Computed values

## ZrPtGe (space group #216), biaxial ε∥ = -1%, (111) plane
DFT-PBEsol results
volume: 19.0 Å³ per atom
observed: unstrained ZrPtGe (Pnma): volume 16.91 Å³/atom (295 K, diffraction)

## Lu (space group P63/mmc), -2% uniaxial strain along [0001]
DFT-PBE results
volume: 28.6 Å³ per atom
observed: unstrained Lu (P63/mmc): volume 29.50 Å³/atom (diffraction)

## FeCoRuGe (space group #129)
DFT-r2SCAN results
volume: 12.5 Å³ per atom

## WMoOBr7 (space group #1)
r²SCAN+rVV10 results
volume: 30.3 Å³ per atom